We ran HSE06 on potassium chromate(V) in Fmm2 and found that its computed direct gap Eg^dir is 2.68 eV, its density is 2.72 g/cm3 and its formation energy with respect to competing phases is 41 meV per atom. We ran r2SCAN on calcium iridate in Pnma and found that its shear modulus G is 71.5 GPa, its modulus of elasticity in tension is 191 GPa, its ν is 0.34, its density is 8.15 g/cm3, its bulk modulus (K) is 191 GPa and its universal elastic anisotropy (AU) is 0.71. In experiments on it, the bulk modulus is 198 GPa (single crystal, single-crystal compression to 8 GPa). When PtCoLa2 in Amm2 is calculated with r2SCAN, the Co–Pt nearest-neighbor distance is 2.84 Å and the La–Co nearest-neighbor distance is 2.97 Å. When Al2AgNaO4 in P-3m1 is calculated with HSE06, the computed direct gap Eg^dir is 4.45 eV and the computed band gap including spin-orbit coupling is 3.64 eV. When KCmSiS4 in P2_1 is calculated with r2SCAN+rVV10, the mean net atomic charge of K from Bader analysis is 0.85 e, the average QTAIM charge on Cm is 1.89 e, the mean net atomic charge of Si from Bader analysis is 2.71 e and the mean net atomic charge of S from Bader analysis is -1.36 e. When the (11-1) surface plane of LaSbS in P2_1/m is calculated with r2SCAN+rVV10, the surface energy σ is 0.8 J m⁻². When BiMgGaS4 in Imma is calculated with HSE06, the computed direct gap Eg^dir is 1.66 eV, the computed band gap including spin-orbit coupling is 0.48 eV and the computed direct gap Eg,dir with spin-orbit coupling included is 1.59 eV. We ran r2SCAN on sulfur replacing oxygen in β-gallia in C2/m and found that its (0/+2) thermodynamic transition level above the valence band edge is 0.64 eV. We ran r2SCAN on PrKP4O12 in C2/c and found that its B/G is 1.15, its speed of longitudinal sound waves is 4.41 km/s, its transverse wave speed cT is 2.80 km/s, its Debye sound velocity vD is 3.08 km/s, its Debye temperature is 382 K and its glass limit of κ_lat is 0.97 W/(m·K). When TaMnCuO6 in P4_2nm is calculated with r2SCAN+U, the maximum spin moment within an atomic sphere is 2.57 μ_B and the altermagnetic stabilisation energy, min E_other − min EAM is -20 meV per magnetic atom. We ran r2SCAN on lanthanum dicyanamide in Cmcm and found that its electron effective mass along the a axis is 0.97 mₑ, its electron effective mass me* along the b direction is 1.7 mₑ and its electron effective mass me* along the c direction is 1.8 mₑ. We ran r2SCAN on Ag4PtLa5 in P4/mmm and found that its DOS(EF) (with SOC) is 0.83 per eV per atom.